Calculated properties

Ti₂Pt₂GePb (R3m) by PET-OMAD-S (machine-learned potential) → average volume per atom 19 Å^3/atom
In₂SrI₄ (C2/m), under 2 GPa by DFT (PBEsol) → lowest q = 0 optical phonon frequency ν_opt (minus sign if imaginary) 28.00 cm⁻¹, average electronic part of the relative permittivity 6.535, long-wavelength index of refraction (isotropic average) 2.556
IBrCl2 (P-1) by r2SCAN+rVV10 shifted to the HSE06 gap → calculated energy difference ΔE (absorption onset minus band gap) 0.45 eV, optical absorption edge at 10 μm⁻¹ (direct transitions only) 3.50 eV, α at 589 nm (direct transitions only) 0.00 per μm, η_max of an ideal 0.5 μm thick solar cell (direct transitions only) 7.1 %
Ti₂ZrSb₃ (Pmc2₁) by r2SCAN meta-GGA → shear modulus 47.7 GPa, Young's modulus E 121 GPa, Poisson ratio 0.27, density 6.73 g cm⁻³, K 87.9 GPa, elastic anisotropy (universal index) 0.54
CdFrI₃ (C2/m), (001) slab, 12.2 Å thick layer by HSE03 → calculated energy band gap 3.9 eV
Mo₃Y₂Ge₄ (Pnma) by r2SCAN meta-GGA → K0 148 GPa
Cs₄HCl₂Br (P2/m) by DFT (PBEsol) → calculated minimum vertical band gap 3.283 eV
InSiTe (R-3m), at 300 K by r2SCAN+rVV10 → frequency at 50% cumulative lattice thermal conductivity 49 cm⁻¹, frequency at 90% cumulative lattice thermal conductivity 184 cm⁻¹
GaRu₄V₃ (Pmmm), Ru-99 Moessbauer spectrometry by r2SCAN meta-GGA → average Mössbauer isomer shift (IS) referenced to ruthenium metal -0.10 mm/s
AuSr₈As₅ (I4̄), neutral Au-on-As antisite defect (AuAs) (site 1 of 2), relative to the pure elements, supercell of 28 atoms by MACE-MPA-0+D3(BJ) (machine-learned potential) → E_form 1.4 eV
AlCrGe (Fdd2) by r2SCAN meta-GGA → absorptive part of the interband relative permittivity at 3 eV 28, absorptive part of the interband relative permittivity at 5 eV 15
WO₃ (tungsten(VI) oxide) (Pbcm) by HSE06 hybrid DFT → average volume per atom 14 Å^3/atom [experiment: WO3 (P21/c): volume = 13.22 Å³/atom (diffraction)]
Ir₂RuNi₂ (Immm) by r2SCAN + SOC → MAE/V 2.24 MJ/m³, magnetocrystalline energy 0.45 meV per magnetic atom, anisotropy field 26 T, hardness parameter κ 7.72, theoretical maximum energy product 9 kJ/m³, spin-only magnetisation 0.22 T
Nb3B2 (P4/mbm) by r2SCAN meta-GGA → plasma energy ħω_p along a 4.3 eV, c-axis plasma frequency 5.5 eV
AlLiK₂P₂ (Ibam), Li-on-Al antisite defect (LiAl) by r2SCAN with HSE06 band edges (remark: further charges may be stable) → no. of unpaired electrons for defect charge -1 1, no. of unpaired electrons for defect charge -2 0.00
KNbO3 (R-3) by DFT (PBEsol) → lowest q = 0 optical phonon frequency ν_opt (minus sign if imaginary) 114.3 cm⁻¹, average electronic part of the relative permittivity 3.853, long-wavelength index of refraction (isotropic average) 1.963, birefringence Δn (ne − no) -0.353 [experiment: KNbO3 (Amm2): electronic permittivity = 4.69, refractive index = 2.23; KNbO3 (orthorhombic, Amm2): size of the birefringence = 0.1323 (single crystal, at 1064 nm)]
Sc3Pd7Si4 (C2/m) by r2SCAN meta-GGA → worst-axis ρ0λ 33.1 ×10⁻¹⁶ Ω m²
CaLaPd4 (F-43m) by r2SCAN meta-GGA → ħω_p (intraband, unscreened) 3.57 eV, lowest plasmon frequency 8.55 eV, Q_LSP (−ε′/ε″) at 633 nm 0.50, solar energy absorption of an opaque layer 43 %, visible light transmittance of a 10 nm film 32 %, ⟨ε2^inter⟩ (800–2500 nm) 32
Sn₄SrTe₅ (Immm), holes by r2SCAN + SOC (remark: The undoped crystal's own electrons and holes change the coefficient by 10 μV/K or more up to 10¹⁸ per cm³ at 600 K and up to 10¹⁹ at 900 K, and the second set's often at heavier doping and lower temperature too. Those values hang on the gap, and on giving electrons and holes the same relaxation time. r2SCAN usually makes a gap too narrow. HSE06 gives these bands a gap of 0.48 eV) → S (300 K, doping 1e+18 cm⁻³) 247 μV K⁻¹, S (300 K, doping 1e+19 cm⁻³) 114 μV K⁻¹, S (300 K, doping 1e+20 cm⁻³) 93 μV K⁻¹, S (300 K, doping 1e+21 cm⁻³) 27 μV K⁻¹
SrSb₂F₁₂ (C2) by r2SCAN+rVV10 → minimum Sb–F interatomic distance 1.85 Å, minimum Sr–F interatomic distance 2.42 Å
Cu(111) on Ti-ended CaTiO3(010) (orthorhombic perovskite structure) by r2SCAN+rVV10 → film–substrate separation 1.93 Å
Al₃MnSb₃Se (R3m), start: HSE06 by DFT (HSE06) → HSE06 generalized Kohn–Sham gap underlying the G₀W₀ calculation 1.66 eV
K2Mn7Fe4O20(OH)2 (P1) by r2SCAN+U → shear modulus 76 GPa
KNa2CuF6 (P21/c) by r2SCAN meta-GGA → Na quadrupolar coupling constant CQ (absolute value) 2.02 MHz, highest-frequency Na NQR line 1.05 MHz, Cu-site Vzz -1.50 ×10²¹ V/m², ηQ(Cu) 0.48, Cu quadrupolar coupling constant CQ (absolute value) 7.96 MHz, highest-frequency Cu NQR line 4.13 MHz